First-principles data

Formula, Space group, Case, Method, Remark, Result, observed
Cu3Pd4Ge2, C2/m, -, r2SCAN, -, average QTAIM charge of Pd -0.33 e; average QTAIM charge of Cu 0.19 e; average QTAIM charge of Ge 0.38 e, -
AlGaIn2P4, P-4m2, -, r2SCAN, -, "lowest optical-branch frequency at the BZ center (negative for an imaginary mode) 65.64 1/cm; mean phonon thermal conductivity κ_ph at a temperature of 300 K 38.96 W/mK; κ_L (⊥ c, 300 K) 43.21 W/mK; c-axis lattice thermal conductivity at 300 K 30.46 W/mK; isotopically pure lattice thermal conductivity κ_pure at 300 K, averaged over x, y and z 39.40 W/mK", -
SnNiK2O4, C2, -, r2SCAN+U, -, site-projected magnetic moment of Ni 1.65 μ_B, -
AgCuAl2S4, I-42m, Mg on Cu's site, r2SCAN with HSE06 band edges, further charges may be stable, ε(+/-) − E_v 2.45 eV; E_c − ε(+/-) 0.12 eV, -
tetragonal dimanganese antimonide, P4/nmm, -, revPBE, -, V/N 17.2 Å³/atom, volume 18.17 Å³/atom (diffraction)
CdKRb2F5, Immm, -, r2SCAN shifted to the HSE06 gap, -, refractive index along the a axis at 589 nm 1.45; b-axis refractive index at 589 nm 1.44; n_c(589 nm) 1.45, -
Ga2PtTi, Cmcm, -, r2SCAN, -, bare Drude plasma energy 3.85 eV; minimum unscreened plasma energy over polarizations 3.13 eV; position of the lowest plasmon resonance 15.53 eV; solar absorptance α_s (opaque) 46 %; T_vis of a 10 nm film 19 %; hyperbolic bandwidth 0.00 eV, -
Al2BiLaO6, Imm2, -, r2SCAN, -, "square of the largest thickness-shear coupling factor k 9.3 %; maximum effective transverse piezoelectric coefficient e_31,f 2.10 C/m²; energy-harvesting figure of merit FOM_max 7.7 GPa", -
thermessaite (K2AlSO4F3), -, -, r2SCAN, -, modulus of rigidity 20.7 GPa; elastic modulus (E) 52.3 GPa; Poisson's ratio ν 0.27; theoretical density 2.77 g/cm³; bulk modulus 36.6 GPa; A_U 0.57, -
MgHfCu2, P4/mmm, -, HSE06, -, calculated VBM–CBM gap 0.00 eV, -
CrAgO4, Cmcm, -, r2SCAN, -, partial DOS of Ag 4d states at E_F per eV and Ag atom 0.15; partial DOS of Cr 3d states at E_F per eV and Cr atom 0.038; partial DOS of O 2p states at E_F per eV and O atom 0.051, -
Zr3N2, R-3m, P = 4.5 GPa, PBEsol, -, V/N 13.9 Å³/atom, -
Ti3InN, Pm-3m, -, r2SCAN, -, theoretical density 6.13 g/cm³; energy above the lowest-energy combination of other phases 28 meV atom⁻¹; cohesive energy 5.22 eV atom⁻¹; density of states at the Fermi level 0.43 per eV per atom, "density 6.15 g/cm³ (cubic, X-ray density)"
Ir2CaGeSi, I4mm, -, r2SCAN, -, average QTAIM charge of Ca 1.43 e; average QTAIM charge of Ir -1.25 e; average QTAIM charge of Ge 0.03 e; average QTAIM charge of Si 1.05 e, -
Ga7S10, R32, holes, HSE06 with spin–orbit coupling, "The holes are so heavy that they may hop rather than move in bands, which the calculation assumes", maximum S²σ/τ at 300 K 4.7 ×10¹⁰ W/(m K² s); maximum S²σ/τ at 600 K 9.0 ×10¹⁰ W/(m K² s); maximum S²σ/τ at 900 K 13 ×10¹⁰ W/(m K² s), -
Sn2ZrO6, Pnnm, -, HSE06, -, V/N 12.3 Å³/atom, -
Zn9Cu2Y3, Immm, -, r2SCAN, -, V_zz(Cu) -2.01 ×10²¹ V/m²; (V_xx − V_yy)/V_zz at the Cu site 0.97; Cu quadrupolar coupling constant C_Q (absolute value) 10.7 MHz; maximum copper nuclear quadrupole resonance (NQR) frequency 6.12 MHz, -
Zn2Au5Pd5, C2/m, -, r2SCAN, -, V_zz(Zn) -1.68 ×10²¹ V/m²; (V_xx − V_yy)/V_zz at the Zn site 0.14; Zn quadrupolar coupling constant C_Q (absolute value) 4.97 MHz; maximum zinc nuclear quadrupole resonance (NQR) frequency 1.49 MHz, -
TiTa2Si2C5, P3m1, "ordered, space group P3m1, 40% unlike pairs", HSE06, -, density of electronic states g(E) within roughly 0.4 eV on either side of the Fermi level 0.161 states/eV per atom, -
HfMnBa2O6, Fm-3m, -, r2SCAN+U, -, first moment of the normalized barium partial phonon density of states 123 1/cm; first moment of the normalized manganese partial phonon density of states 322 1/cm; first moment of the normalized hafnium partial phonon density of states 160 1/cm; first moment of the normalized oxygen partial phonon density of states 400 1/cm, -
Bi2RhLa, I4/mmm, -, r2SCAN+rVV10, -, bare Drude plasma energy 3.61 eV; minimum unscreened plasma energy over polarizations 2.45 eV; position of the lowest plasmon resonance 13.18 eV; quasi-static Q_LSPR (−ε_1/ε_2) at 633 nm 0.22; solar absorptance α_s (opaque) 41 %; T_vis of a 10 nm film 33 %, -
"glassy Hf–Si–O (16.7 at.% Hf, 16.7 at.% Si and 66.7 at.% O)", -, Mo substitutional on Hf (Mo_Hf), HSE06, this method failed its lab check; a learned potential made the glass, σ of ε(+2/+1) − E_VBM over sites 0.40 eV; σ of ε(+1/0) − E_VBM over sites 0.21 eV; σ of ε(0/-1) − E_VBM over sites 0.22 eV, -
CdMgAg2I6, R3, -, HSE06, -, V/N 38.1 Å³/atom, -
Ca8SrAs6, R-3, -, r2SCAN+rVV10, -, hole effective mass in the ab plane 2.3 m₀; hole effective mass along the c axis 0.29 m₀, -
"Ta2Si on Si(001), with segregated Sn", -, -, r2SCAN with HSE06 band edges, this method failed its lab check, φ_Bn 0.35 eV; φ_Bp 0.77 eV, -
Pa6C5H, C2/m, -, r2SCAN, -, Pa–C nearest-neighbor distance 2.46 Å; Pa–H nearest-neighbor distance 2.53 Å, -
PbLuBi3Si3O13, P63, -, HSE06, -, calculated minimum direct band gap 5.10 eV, -
K3Na(SO4)2, P-3m1, -, r2SCAN, -, elastic tensor component C11 73.5 GPa; elastic tensor component C12 26.3 GPa; elastic tensor component C13 15.1 GPa; elastic tensor component C33 83.6 GPa; elastic tensor component C44 19.5 GPa; elastic tensor component C14 -2.7 GPa, -
Np6KO18, P1, -, r2SCAN+U, -, energy above the convex hull 15 meV atom⁻¹; theoretical density 6.44 g/cm³, -
PtCs2F4Cl2, I4/mmm, -, PET-MAD-S 1.6+D3(BJ) (machine-learned potential), -, lowest optical-branch frequency at the BZ center (negative for an imaginary mode) 50.76 1/cm, -
Hf4N2O5, I4cm, -, AM05, -, average electron effective mass 0.83 m₀, -
ZnRh3W2, P4/mmm, -, r2SCAN, -, partial DOS of W 5d states at E_F per eV and W atom 0.63; partial DOS of Rh 4d states at E_F per eV and Rh atom 0.40; partial DOS of Zn 3d states at E_F per eV and Zn atom 0.013, -